{"formula": "Na4TcN3", "sg": "Cc", "xc": "DFT-HSE06", "calculated bandgap energy [eV]": 2.9}
{"formula": "orthorhombic FOY", "sg": "Pnma, no. 62", "xc": "PBE0", "calculated bandgap energy [eV]": 7.8, "experiment": "FOY (R-3m): band gap = 7.2 eV (powder)"}
{"formula": "monoclinic Cu2MgSe3SiTe", "sg": "Cm, no. 8", "xc": "r2SCAN+rVV10", "calculated bandgap energy [eV]": 1.1}
{"formula": "orthorhombic AgAlTe2", "sg": "Pmc21, no. 26", "xc": "DFT-HSE06", "calculated bandgap energy [eV]": 1.6, "experiment": "AgAlTe2 (chalcopyrite, I-42d): band gap = 2.27 eV (direct)"}
{"formula": "Pt2RhZn", "case": "(100)-cut slab, approximately 8 Å in thickness, {110}-oriented in the parent tetragonal frame, nickel in place of the outermost platinum", "xc": "DFT (LDA)", "calculated bandgap energy [eV]": 0.0}
{"formula": "monoclinic CaF6Ti", "sg": "C2/m, no. 12", "xc": "DSH", "calculated bandgap energy [eV]": 11.7}
{"formula": "ζ′-Au5Sn", "xc": "DFT-r2SCAN", "calculated bandgap energy [eV]": 0.0, "experiment": "band gap = 0 eV (a metal, no gap)"}
{"formula": "rhombohedral CuTe32Zn32", "sg": "R3m, no. 160", "xc": "DFT-HSE06", "calculated bandgap energy [eV]": 0.0}
{"formula": "tetragonal AsCoNi", "sg": "P4/nmm, no. 129", "xc": "OFR2", "calculated bandgap energy [eV]": 0.0}
{"formula": "SrCaTi2O6", "sg": "Imm2", "xc": "rSCAN", "calculated bandgap energy [eV]": 2.6}
{"formula": "Li3C2Br", "sg": "Cm", "xc": "DFT-HSE06", "calculated bandgap energy [eV]": 4.8}
{"formula": "orthorhombic AlAuPr", "sg": "Pnma, no. 62", "xc": "DFT-r2SCAN", "remark": "4f levels left out", "calculated bandgap energy [eV]": 0.0}
{"formula": "orthorhombic CoTe2Ti", "sg": "Cmce, no. 64", "xc": "DFT-HSE06", "calculated bandgap energy [eV]": 0.0}
{"formula": "omega-Mo", "xc": "SCAN+rVV10", "calculated bandgap energy [eV]": 0.0, "experiment": "Mo (Im-3m): band gap = 0 eV (a metal, no gap)"}
{"formula": "PdPt5Fe2", "sg": "I4/mmm", "xc": "DFT-HSE06", "remark": "not the ground state", "calculated bandgap energy [eV]": 0.0}
{"formula": "orthorhombic C4H8N2O4", "sg": "Pbca, no. 61", "xc": "DFT-HSE06", "calculated bandgap energy [eV]": 6.4}